DFT results

Formula; Symmetry; Case; experimental value; Method; Result
rocksalt burnt lime; #225; -1.6% uniaxial deformation along [111]; -; rigid-ion Morse (force field); "energy relative to the unstrained structure 1.296 meV per atom; tension-positive uniaxial stress -1.868 GPa"
lanthanum manganese oxide (LaMnO3); #74; -; LaMnO3 (Pnma): volume = 12.24 Å³/atom (298 K, diffraction); r²SCAN+U; atomic volume 12.1 Å³/atom
Zr-Ag compound Zr2Ag; #139; external pressure of 6 GPa; -; PBEsol; computed energy gap 0.00 eV
B1 calcium monoselenide; -; -; -; PBEsol; "isotropic Poisson ratio (VRH) 0.228; longitudinal wave speed c_L in a polycrystal 5.018 km s⁻¹; shear sound speed (polycrystalline) 2.980 km s⁻¹; Θ_D (elastic) 334.4 K"
iron zinc indium nitride Fe6ZnInN2; #166; -; -; r2SCAN; "highest magnetic moment on any atom 2.38 Bohr magnetons; volume magnetization μ_0M 0.03 T; spin polarization ratio at the Fermi energy (absolute value) 19 %; magnetic energy difference ΔE = E_other − E_FM (lowest-energy other order) -5 meV per magnetic atom"
Ti-Nb compound TiNb2; #164; -; -; MACE-MPA-0 (machine-learned potential); "elastic stiffness constant C44 32.37 GPa; isotropic Poisson ratio (VRH) 0.417; longitudinal wave speed c_L in a polycrystal 4.889 km s⁻¹; shear sound speed (polycrystalline) 1.844 km s⁻¹; Θ_D (elastic) 237.9 K"
chalcopyrite MgSiP2; I-42d; -; -; a fit to the RPA's screening (on r²SCAN's bands); range-separation parameter of the model dielectric function 1.20 Å⁻¹
sodium aluminum germanide Na4AlGe; #129; -; -; PBEsol; magnetic moment per atom 0.00 Bohr magnetons per atom
K2AgCl3; Imm2; -; -; r²SCAN+rVV10; "density ρ 3.04 g/cm3; cohesive energy E_c 3.21 eV/atom"
rubidium chloride RbCl5; #194; -; -; HISS; "computed bandgap energy E_g from HISS 3.44 eV; computed E_g^dir − E_g (HISS) 0.03 eV"
pyrite-type osmium(IV) sulfide; #205; -; formation enthalpy = -146 kJ/mol (298 K); PBE; formation enthalpy -0.37 eV/atom
Ga2AlP2Sb; #119; lattice parameters set to Ga2AlP2As values; -; LDA; hole conductivity effective mass (directional harmonic mean) 0.200 m_e
As in +4% strained Si(001) in the presence of Sb (Δμ = −0.1 eV); -; -; -; VASP (PBE); "specific surface energy 0.367 J/m^2; chemical potential Δμ at clearing -1.01 eV; distance to the nearest phase boundary 0.77 eV; energy change upon segregation ΔE_seg -0.452 eV"
KTaF6; R-3; -; -; PBE0; atomic volume 16.7 Å³/atom
GaAs grown in a hydrogen ambient (10^−1 bar, 600 °C, anion share 0.33) with Zn at a doping level of 10^18.8 cm⁻³ and given a post-growth anneal at 475 °C; -; -; -; HSE (33% exact exchange) with charged-cell correction; acceptor level measured from the valence-band edge 0.0236 eV
zirconium ruthenium nitride ZrRuN; #129; lattice parameters set to ZrWN values; -; PBEsol; "DOS within ~0.2 eV of E_F 0.884 states/eV per atom; DOS spin polarization near E_F 12.10 %; highest spin moment of any atom 0.320 Bohr magnetons; directionally averaged bare plasma frequency 4.846 eV; Drude plasma frequency for light polarized in the basal plane 5.787 eV; Drude ħω_p (c-axis component) 1.869 eV"
Cs2Ge2O3; #166; -; -; HSE06; computed direct gap E_g^dir 1.90 eV
Cd2AsBr(11-20) surface; #156; 9.0 Å thick film; -; HSE06; computed minimum direct band gap 1.519 eV
ZrNb2O6F2; #8; -; -; r²SCAN+rVV10; magnetic moment per atom 0.00 Bohr magnetons per atom
NbBGe2; #156; -; -; PET-OMat-S (machine-learned potential); "elastic stiffness constant C44 29.96 GPa; isotropic Poisson ratio (VRH) 0.332; longitudinal wave speed c_L in a polycrystal 4.646 km s⁻¹; shear sound speed (polycrystalline) 2.329 km s⁻¹; Θ_D (elastic) 299.8 K"
W-Ta compound W2Ta; #139; lattice parameters set to W2Mo values; -; PBEsol; "basal-plane resistivity scaling figure of merit (ρ_0λ) 8.777 10⁻¹⁶ Ω m²; product of resistivity and electron mean free path along the c direction 9.844 10⁻¹⁶ Ω m²"
rhombohedral germanium(II) telluride; -; -; shear modulus = 23.4 GPa (ultrasonic pulse-echo time of flight), Young's modulus = 58.5 GPa (rhombohedral, ceramic, 300 K, derived from ultrasonic sound velocities); PBEsol; "polycrystalline shear modulus in the Voigt-Reuss-Hill approximation 33.49 GPa; polycrystalline Young's modulus (Hill) 80.22 GPa; elastic stiffness constant C11 106.7 GPa; elastic stiffness constant C12 18.85 GPa; elastic stiffness constant C13 25.93 GPa"
Y3AgSiS7; #173; -; -; HSE06; atomic volume 20.5 Å³/atom
Ta-Ru-Al compound Ta2RuAl; #139; -; -; r2SCAN; formation enthalpy -0.21 eV/atom